Rb2GeB4O9 (P21, Z = 4, 293 K, diffraction) | measured | unit cell volume 869.3 Å³